DFT results

r²SCAN run on SrRu2O6 (strontium ruthenium oxide) (space group R32) finished: largest atom-resolved magnetic moment = 1.22 Bohr magnetons, μ_0M_s = 0.00 T, ferromagnetic stabilization energy relative to the lowest competing magnetic order = -190.8 meV per magnetic atom; vs observed: SrRu2O6 (P-31m): ordered moment = 1.3 μB (for Ru)
r2SCAN+U run on NiSeO3 (space group Pnma) finished: largest atom-resolved magnetic moment = 1.71 Bohr magnetons, μ_0M_s = 0.00 T, ferromagnetic stabilization energy relative to the lowest competing magnetic order = -20 meV per magnetic atom; vs observed: ordered moment = 2.11 μB (for Ni, 2.3 K, neutron powder diffraction)
r2SCAN+U run on MnBr2 (space group I-42d) finished: largest atom-resolved magnetic moment = 4.43 Bohr magnetons, μ_0M_s = 0.00 T, ferromagnetic stabilization energy relative to the lowest competing magnetic order = -36 meV per magnetic atom; vs observed: MnBr2 (trigonal, P-3m1): ordered moment = 5 μB (for Mn, 1.35 K)
r2SCAN+U run on Al2TiVO6 (aluminum titanium vanadium oxide) (space group P1) finished: largest atom-resolved magnetic moment = 1.57 Bohr magnetons, μ_0M_s = 0.37 T, ferromagnetic stabilization energy relative to the lowest competing magnetic order = 3 meV per magnetic atom
r2SCAN+U run on MgCrMoO4 (magnesium chromium molybdenum oxide) (space group Imma) finished: largest atom-resolved magnetic moment = 2.46 Bohr magnetons, μ_0M_s = 0.00 T, ferromagnetic stabilization energy relative to the lowest competing magnetic order = -126 meV per magnetic atom
r²SCAN run on VMnP4 (vanadium manganese phosphide) (space group Cm) finished: largest atom-resolved magnetic moment = 1.73 Bohr magnetons, μ_0M_s = 0.00 T, abs((N_↑ − N_↓)/(N_↑ + N_↓)) at E_F = 0.0 %, ferromagnetic stabilization energy relative to the lowest competing magnetic order = -29 meV per magnetic atom
r2SCAN+U+rVV10 run on distorted infinite-layer FeCaO2 finished: largest atom-resolved magnetic moment = 3.34 Bohr magnetons, μ_0M_s = 0.00 T, ferromagnetic stabilization energy relative to the lowest competing magnetic order = -98 meV per magnetic atom
r2SCAN+rVV10 run on NiNbSe3 (nickel niobium selenide) (space group C2/m) (remark: the magnetic order is undecided) finished: largest atom-resolved magnetic moment = 0.28 Bohr magnetons, μ_0M_s = 0.05 T, abs((N_↑ − N_↓)/(N_↑ + N_↓)) at E_F = 22 %, ferromagnetic stabilization energy relative to the lowest competing magnetic order = 0.0 meV per magnetic atom